Simulation summary

K2LiPu3O12 [R-3m, rhombohedral] | r2SCAN | magnitude of the Pu spin magnetic moment with spin-orbit coupling: 0.95 μB | total m_s (with SOC): 0.97 μB per formula unit
Mn3WO6 [R3, rhombohedral] | r2SCAN+U | bulk/shear modulus ratio: 2.76 | P-wave velocity V_P: 5.77 km s⁻¹ | shear-wave speed c_s: 2.86 km s⁻¹ | average sound velocity: 3.21 km s⁻¹ | characteristic Debye temperature Θ: 423 K | glass limit of κ_lat: 1.3 W/mK
Ca2Zn(PO4)2·2H2O [P-1] | HSE06 | theoretical smallest direct gap: 7.28 eV
ordered Ga0.5Al1.5NP [P3m1, trigonal] | LDA | heat of formation: -0.67 eV/atom
Mg14NiVO16 [P4/mmm, tetragonal] | r2SCAN | mean-field estimate of the ordering temperature: 242 K | Curie–Weiss θ: -207 K
MgIn2S4 (magnesium thioindate) [I-42m, tetragonal] | r2SCAN+rVV10 | energy spacing of the two uppermost valence bands: 0.00 eV
(20-1) GeSiB5 surface [C2, monoclinic] | r2SCAN+rVV10 (remark: may be polar) | E_surf: 2.39 J/m²
Ti4Pd5Zn [P4/mmm, tetragonal] | r2SCAN | Ti 3d projected DOS at the Fermi level (states/eV per Ti atom): 1.21 | Pd 4d projected DOS at the Fermi level (states/eV per Pd atom): 0.25 | Zn 3d projected DOS at the Fermi level (states/eV per Zn atom): 0.006
CsKBe2Br6 [Cm] | r2SCAN (remark: without LO-TO splitting) | highest Γ-point phonon frequency: 541 1/cm
GaAs [P63/mmc] | PBEsol (remark: without LO-TO splitting) | highest Γ-point phonon frequency: 160 1/cm; vs observed: GaAs (F-43m): highest zone-centre phonon 269 cm⁻¹ (far-infrared ellipsometry)
Mo2Mn3Co [R-3m] | r2SCAN | theoretical bandgap: 0.00 eV
Cu2AuSiS4 [I-42m] | r2SCAN | resistivity × MFP, worst axis: 33.4 ×10⁻¹⁶ Ω m²
Sc2SbSe [R-3m, rhombohedral] | MACE-MPA-0 (machine-learned potential) | second-order elastic constant C44: 60.16 GPa | polycrystalline Poisson's ratio ν (Hill average): 0.235 | longitudinal wave velocity of the polycrystalline aggregate: 4.777 km s⁻¹ | S-wave velocity of the polycrystalline material: 2.810 km s⁻¹ | Debye temperature from elastic constants: 326.2 K
C10H14ClMnN5O5 [P-1, triclinic] | r2SCAN+rVV10 | G-modulus: 7.8 GPa | Young's modulus E: 21.0 GPa | lateral contraction ratio ν: 0.35 | D_calc: 1.82 g/cm3 | inverse volume compressibility: 20.6 GPa | A^U: 3.0
ordered LiMg0.5Cd0.5As [P-4m2, tetragonal] | PBEsol | lowest q = 0 optical phonon frequency ν_opt (minus sign if imaginary): 82.37 1/cm
K2Sc2TiS6 [C2/m, monoclinic] | r2SCAN | m_h* along b: 0.40 m0 | hole effective mass along [100]: 0.45 m0 | hole effective mass perpendicular to the ab plane: 20 m0
AgAl4Si [R-3m, rhombohedral] | HSE03 (remark: doubtful: the k-mesh, or the interpolation on it, may be too coarse) | DOS near E_F (about ±0.2 eV): 0.290 states/eV per atom
Cd2HgSeTe2 [Cm], +1.12% shear strain between [001] and [010] | r2SCAN | E_strained − E_unstrained: 0.266 meV/atom | shear stress τ: 0.230 GPa
AuSe3 [Pnma, orthorhombic] | r2SCAN+rVV10 | σ_abs/V for a small spherical nanoparticle in water at λ = 400–700 nm: 13 μm²/μm³ | σ_abs/V for a small spherical nanoparticle in water at λ = 700–1350 nm: 4.8 μm²/μm³
La2AuO2 [I4/mmm, tetragonal] | r2SCAN | ε″ (interband, 0.5 eV): 5.9 | ε″ (interband, 0.75 eV): 2.5 | ε″ (interband, 1 eV): 2.8 | ε″ (interband, 1.25 eV): 1.7 | ε″ (interband, 1.5 eV): 1.0 | ε″ (interband, 2 eV): 1.1
SrZn2AlGe [I4mm] | PBEsol+D3(BJ) | heat of formation: -0.36 eV/atom
Ag2CdGeTe3Se [Cm, monoclinic], self-trapped electron polaron | r2SCAN+rVV10 (remark: no self-trapped carrier was found) | polaron self-trapping energy: 0.00 eV
Hf2BSb [P63/mmc, hexagonal] | r2SCAN (remark: the crystal is unstable) | energy released on reaction with solid magnesium: 0.55 eV per Mg atom
TaAu5 [P-62m, hexagonal] | r2SCAN | theoretical bandgap: 0.00 eV